First-principles data

With GGA-PBEsol, we obtain for Pd substituting for Cu (next to 3 Co, 6 Cu and 3 Ru) in Ru3Co7Cu4 (P3m1) (8.33% Pd) an electronic density of states near the Fermi level (within about 0.4 eV) of 0.957 states/eV per atom, a spin polarisation near the Fermi level of -29.82 %, a total magnetization of the cell of 31.9 μB and a maximum local spin moment of 1.688 μB.
With r²SCAN, we obtain for Sc₄BiTe₃ (I4/mmm, tetragonal) an electronic density of states near the Fermi level (within about 0.4 eV) of 0.706 states/eV per atom.
Calculations on the neutral point defect Vac_{Ti} (14-fold site) in Ti₂Al (P6₃/mmc, hexagonal) (simulation box of 36 atoms) with r2SCAN+rVV10 yield an electronic density of states near the Fermi level (within about 0.4 eV) of 0.929 states/eV per atom.
Calculations on a neutral C-on-N antisite in Ti4C3N (Pm-3m) (32-atom cell) with GGA-PBEsol yield an electronic density of states near the Fermi level (within about 0.4 eV) of 0.227 states/eV per atom.
With OFR2, we obtain for Pt10PdAu (C2/m) an electronic density of states near the Fermi level (within about 0.4 eV) of 1.400 states/eV per atom.
Calculations on W4Te3S5 (Pm) with DFT-LDA yield an electronic density of states near the Fermi level (within about 0.4 eV) of 0.271 states/eV per atom.
With r²SCAN, we obtain for the neutral point defect Vac_{O} (next to 1 In, 1 Ir and 1 Sc) in Sc₂IrInO₈ (Cmmm, orthorhombic) (simulation box of 24 atoms) an electronic density of states near the Fermi level (within about 0.4 eV) of 0.446 states/eV per atom.
Calculations on FeB (iron monoboride) (Cmcm, orthorhombic) with r²SCAN yield an electronic density of states near the Fermi level (within about 0.4 eV) of 0.480 states/eV per atom, a spin polarisation near the Fermi level of -48.14 % and a maximum local spin moment of 2.048 μB. Measurements on FeB (Pnma) find an ordered moment of 1.1 μB (for Fe, 4 K, magnetisation).
Calculations on TaNi₇ (C2/m, monoclinic) (spin-restricted) with SCAN+rVV10 yield an electronic density of states near the Fermi level (within about 0.4 eV) of 1.340 states/eV per atom.
With WC, we obtain for YScAu₂Cd₂ (P4/mmm, tetragonal) (superlattice, 1/1 stacking) an electronic density of states near the Fermi level (within about 0.4 eV) of 0.471 states/eV per atom.
Calculations on CsMnRuO₆ (P3̄1m, trigonal) with r²SCAN yield an electronic density of states near the Fermi level (within about 0.4 eV) of 0.384 states/eV per atom, a spin polarisation near the Fermi level of 26.04 % and a maximum local spin moment of 2.157 μB.
Calculations on the point defect Pd_{Au} in α-TiAu (1 in every 16 substituted) with r2SCAN+SOC yield an electronic density of states near the Fermi level (within about 0.4 eV) of 0.557 states/eV per atom.
Calculations on Sr₂MnPt₃Si₄ (P4̄m2, tetragonal) with optB86b-vdW yield an electronic density of states near the Fermi level (within about 0.4 eV) of 0.552 states/eV per atom, a spin polarisation near the Fermi level of -6.06 % and a maximum local spin moment of 2.785 μB.
Calculations on TiSn₃S₂Se₄Te₂ (P3m1, trigonal) (lattice parameters set to TiMo₃S₂Se₄Te₂ values) with rev-vdW-DF2 yield an electronic density of states near the Fermi level (within about 0.4 eV) of 0.655 states/eV per atom.
Calculations on Ba₂AgO₃ (Immm, orthorhombic) with r2SCAN+D3(BJ) yield an electronic density of states near the Fermi level (within about 0.4 eV) of 0.115 states/eV per atom.
With GGA-PBEsol, we obtain for BaNb₄O₆ (P4/mmm, tetragonal) an electronic density of states near the Fermi level (within about 0.4 eV) of 0.265 states/eV per atom.
With r2SCAN+D3(BJ), we obtain for TiHf₂TaSe₈ (C2/m, monoclinic) an electronic density of states near the Fermi level (within about 0.4 eV) of 0.345 states/eV per atom.
With MS1, we obtain for Ca₇Sn₂GeN₂ (Cmmm, orthorhombic) an electronic density of states near the Fermi level (within about 0.4 eV) of 0.172 states/eV per atom.
Calculations on Cr₃ReFe₂Al₂ (Fmmm, orthorhombic) with GGA-PBEsol (remark: doubtful) yield an electronic density of states near the Fermi level (within about 0.4 eV) of 0.975 states/eV per atom.
Calculations on ScRu₃Sn₂ (P3̄m1, trigonal) with HSE yield an electronic density of states near the Fermi level (within about 0.4 eV) of 0.238 states/eV per atom.
Calculations on Mg4Mn4Si3Ge (I4mm) (+1.5% uniaxial strain along [110], other dimensions held) with GGA-PBEsol (remark: not the ground state) yield an electronic density of states near the Fermi level (within about 0.4 eV) of 0.556 states/eV per atom, a spin polarisation near the Fermi level of -14.26 %, a maximum local spin moment of 1.823 μB, an energy difference ΔE with respect to the unstrained lattice of 1.762 meV atom⁻¹ and a σ_uniaxial (tensile > 0) of 2.359 GPa.
Calculations on Ti4Ir2Si3Ge (Amm2) with r²SCAN yield an electronic density of states near the Fermi level (within about 0.4 eV) of 0.488 states/eV per atom.
Calculations on HfNbS₄ (P3̄m1, trigonal) (uniaxial [11̄00] strain of +2.4%, laterally clamped) with rVV10 yield an electronic density of states near the Fermi level (within about 0.4 eV) of 0.392 states/eV per atom, an energy difference ΔE with respect to the unstrained lattice of 5.261 meV atom⁻¹ and a σ_uniaxial (tensile > 0) of 3.225 GPa.
Calculations on LuNiAl₂ (Cmcm, orthorhombic) with GGA-PBEsol yield an electronic density of states near the Fermi level (within about 0.4 eV) of 0.433 states/eV per atom.